Simulation summary

Calculations on ThAu2Pb in Fm-3m with r2SCAN with the coupling to phonons yield an electronic heat capacity coefficient γ_el (r2SCAN functional) of 4.35 mJ/(mol K²). Calculations on hexagonal Na2BaO3 in P63mc, No. 186 with HSE yield a calculated minimum vertical gap between the valence and conduction bands of 4.20 eV. Calculations on tetragonal Ta-Nb-Os compound TaNbOs in I4mm, No. 107 with r²SCAN yield an atomic volume of 16.6 A^3/atom. Calculations on CaO (calcium oxide) with PET-MAD-S 1.6+D3(BJ) (machine-learned potential) yield an atomic volume of 13.6 A^3/atom. In experiments on it, the volume is 13.92 Å³/atom (298 K, diffraction). With PET-OMAD-S (machine-learned potential), we obtain for orthorhombic MoTiS4 (molybdenum titanium sulfide) in Cmmm, No. 65 a frequency of the lowest Γ-point optical mode (negative values denote imaginary frequencies) of 65.33 cm^-1. Calculations on Ru2Al3 in I4/mmm (on the lattice of W2Al3) with GGA-PBE yield a N(E) within ~0.2 eV of E_F of 0.319 states/eV per atom. With vdW-DF-cx, we obtain for LiSnN in P63mc a D_calc of 5.03 g/cm³ and an energy above the convex hull of competing phases of 44 meV per atom. Calculations on cubic CaF2 (calcium fluoride) in Fm-3m, No. 225 (-3% equibiaxial strain in (001)) with GGA-PBE yield an atomic volume of 13.4 A^3/atom. In the lab, unstrained CaF2 (Fm-3m) shows a volume of 13.59 Å³/atom (298 K, diffraction). With rVV10, we obtain for a 2D sheet of monoclinic Th2SeS5 in Pm, No. 6 (1L) a cleaving energy of 0.32 J/m^2. Calculations on rhombohedral SnAg4TeSe2 in R-3m, No. 166 with r2SCAN+rVV10 yield a D_calc of 7.32 g/cm³, an energy above the convex hull of competing phases of 80 meV per atom, a cohesive energy of 3.14 eV atom⁻¹ and an electronic density of states at the Fermi level N(E_F) of 0.04 per eV per atom. Calculations on tetragonal AgCu3Cl4 (silver copper chloride) in I-42m, No. 121 with HSEsol yield a calculated minimum vertical gap between the valence and conduction bands of 2.10 eV, a D_calc of 4.44 g/cm³ and an energy above the convex hull of competing phases of 8 meV per atom. Calculations on rhombohedral AgInSe2 (silver indium selenide) in R-3m, No. 166 with r2SCAN+rVV10 yield a net magnetization of 0.00 μ_B/atom.